SnCdSCl2 (Cmcm)
functional: r²SCAN+rVV10
shear elastic modulus: 15.9 GPa
E-modulus: 40.6 GPa
Poisson's ratio σ: 0.28
theoretical density: 4.50 g/cm3
bulk modulus B: 27.9 GPa
universal elastic anisotropy index: 0.94
experimental value: SnCdSCl2 (orthorhombic): density = 4.491 g/cm³ (calculated from X-ray cell)

NiMg2SrF8 (Cmmm)
functional: r²SCAN+U
remark: has imaginary modes; without LO-TO splitting
ω_max(Γ): 520 cm-1

AlGa2MnS6 (C2/c), at T = 300 K
functional: DFT (r2SCAN)
lattice thermal conductivity: 4.7 W/m-K
kL (no isotope scattering): 4.7 W/m-K
κL at 100 nm grain size: 2.4 W/m-K
lattice component of thermal diffusivity: 2.4 mm²/s
isochoric heat capacity per unit volume: 1.92 MJ/(m³ K)
heat-capacity-weighted anharmonic linewidth-to-frequency ratio in percent: 2.8

C15b Laves phase Ni4MgCa
functional: DFT (r2SCAN)
net magnetic moment μ: 0.2 Bohr magnetons per atom

tetragonal WSi2 (I4/mmm)
functional: r²SCAN+SOC
remark: The undoped crystal's own electrons and holes change the coefficient by 10 μV/K or more up to 10²⁰ per cm³ at 300 K, up to 10²¹ at 600 K and up to 10²¹ at 900 K, and the second set's often at heavier doping and lower temperature too. Those values, of which some even have their sign reversed, hang on the overlap, and on giving electrons and holes the same relaxation time. HSE06 gives these bands no gap
electrical conductivity per relaxation time σ/τ of the undoped material at 300 K: 140 ×10¹⁸ per Ω m s
electrical conductivity per relaxation time σ/τ of the undoped material at 600 K: 140 ×10¹⁸ per Ω m s
electrical conductivity per relaxation time σ/τ of the undoped material at 900 K: 140 ×10¹⁸ per Ω m s

Sn2Cs2ICl5 (Amm2)
functional: r²SCAN+rVV10
energy above the ground-state hull: 31 meV per atom
cohesive energy per atom: 3.23 eV per atom
theoretical density: 3.70 g/cm3
ΔEf with SOC: -1.576 eV per atom

A15 triniobium tin
functional: DFT (PBE)
volume per atom: 19 Å^3/atom
experimental value: volume = 18.49 Å³/atom (diffraction)

Sn3CuAu (P-1)
functional: DFT (PBEsol)
density of states within about 0.2 eV of the Fermi energy: 0.418 states/eV per atom

Ti7Fe13O30 (P1)
functional: r²SCAN+U
volume per atom: 10 Å^3/atom

P-3m1 SnS2(0001) on F-43m ScPtSb(110)
functional: r²SCAN+rVV10
work of separation: 0.903 J/m^2
closest atomic contact across the interface: 2.41 angstrom
interface dipole barrier: 1.29 eV

VAg2F6 (P42/mnm)
functional: r²SCAN+U
energy offset ΔE to the next same-spin valence band: 0.14 eV

NaCl-type thorium monoantimonide(111) surface, half a plane of Sb termination above Th
functional: r²SCAN+rVV10
vacuum work function: 4.5 eV

C2H2BF3IN (P21/c)
functional: r²SCAN+rVV10 shifted to the HSE06 gap
photon energy at which the direct absorption coefficient reaches 1 μm⁻¹: 4.05 eV
theoretical onset–gap separation (E_onset − E_gap): 0.07 eV
photon energy at which the direct absorption coefficient reaches 10 μm⁻¹: 6.41 eV
direct optical absorption coefficient α at λ = 589 nm: 0.00 per μm
photovoltaic efficiency limit of a 0.5 μm film from direct optical transitions: 0.0 %

ZrSHCl (R3m), free-standing 2D crystal, 2-layer
functional: rev-vdW-DF2
cleavage energy Ecl: 0.4 J/m^2

UPm6S12 (R-3)
functional: r²SCAN+rVV10
remark: 4f levels left out
energy above the ground-state hull: 76 meV per atom
theoretical density: 5.10 g/cm3
ΔEf with SOC: -2.146 eV per atom

RbHoP4O12 (P21/c)
functional: DFT (r2SCAN)
average Rb Bader charge: 0.91 e
average Ho Bader charge: 2.38 e
average P Bader charge: 3.87 e
average O Bader charge: -1.56 e

ZnAuNi (P21/m)
functional: DFT (r2SCAN)
real permittivity ε′ at 633 nm: -2.7
ε2 at 633 nm: 21

SnAs2Se4 (R-3m)
functional: r²SCAN+rVV10
energy of exfoliation: 20.6 meV Å⁻²
energy per atom required to isolate a layer from the bulk: 38 meV per atom
monolayer ionization potential: 5.29 eV

MgSr2BaSi2O8 (P-3m1), vacancy on the Ba sublattice (V_Ba)
functional: r²SCAN with HSE06 band edges
remark: further charges may be stable
luminescence band width at 300 K for capture of an electron by the defect with charge -1: 0.79 eV

Y4Co3Zn (Pmm2)
functional: DFT (PBEsol)
unit-cell parameter a: 3.964 angstrom
unit-cell edge length b: 3.968 angstrom
unit cell dimension c: 10.26 angstrom
theoretical density: 6.152 g/cm3
mean nearest-neighbor separation: 2.593 angstrom
shortest Y–neighbor distance in the first coordination shell: 2.767 angstrom

Cs4Sr3Br10 (I4/mmm)
functional: r²SCAN+rVV10
energy above the ground-state hull: 42 meV per atom
cohesive energy per atom: 3.63 eV per atom
theoretical density: 3.68 g/cm3

InMnCsF6 (Imma)
functional: r²SCAN+U shifted to the HSE06 gap
long-wavelength refractive index: 1.47
optical dielectric constant: 2.15
index of refraction n for 589 nm light: 1.48
static electronic birefringence: 0.007
birefringence value (Δn) at λ = 589 nm: 0.008
Abbe value: 53

tantalum oxyphosphate (Pnma)
functional: DFT (r2SCAN)
Pugh's ductility index (B/G): 2.49
longitudinal acoustic velocity: 7.24 km/s
shear-wave speed cs: 3.70 km/s
average elastic wave velocity vm: 4.15 km/s
Debye temperature (ΘD): 505 K
minimum phonon thermal conductivity: 1.4 W/m-K

α-Ni2P2O7 (P21/c), at 600 K
functional: r²SCAN+U
third- to second-order force ratio F3/F2 in percent at classical thermal displacements: 18
percentage contribution of four-phonon processes to the scattering of heat-carrying phonons: 17
percentage contribution of tunneling to thermal conductivity: 27

SnZn2Rh4Ti (P4/mmm)
functional: DFT (r2SCAN)
shear elastic modulus: 63.2 GPa
E-modulus: 172 GPa
Poisson's ratio σ: 0.36
theoretical density: 10.2 g/cm3
bulk modulus B: 202 GPa
universal elastic anisotropy index: 3.1

film of I41/amd YSi2 (001) on P63mc BeO (10-10)
functional: r²SCAN+rVV10
remark: this method failed a lab check: work of separation
work of separation: 0.437 J/m^2

Ca5Ge3 on diamond(001)
functional: r²SCAN with HSE06 band edges
remark: this method failed its lab check
electron injection barrier: 4.17 eV
hole injection barrier: 1.13 eV

largely disordered TcY on amorphous Al2O3
functional: DFT (r2SCAN)
remark: a learned potential made the glass
work function of the separated electrode: 2.919 eV
unrelaxed W_sep: 4.447 J/m^2

SnPdS4 (C2/m)
functional: PBEsol0
theoretical E_gap: 1.7 eV

Co2KCsCl8 (P-1)
functional: r²SCAN+U+rVV10
E_f: -1.3 eV per atom

Sn6NiHo2 (Cmmm)
functional: DFT (r2SCAN)
L* value: 80
CIE a*: 2
color parameter b*: 4
chroma (C*ab): 4

AgNa5O4 (C2/m)
functional: r²SCAN shifted to the HSE06 gap
long-wavelength refractive index: 1.90
optical dielectric constant: 3.61
index of refraction n for 589 nm light: 2.03
static electronic birefringence: 0.383
birefringence value (Δn) at λ = 589 nm: 0.501
Abbe value: 8.0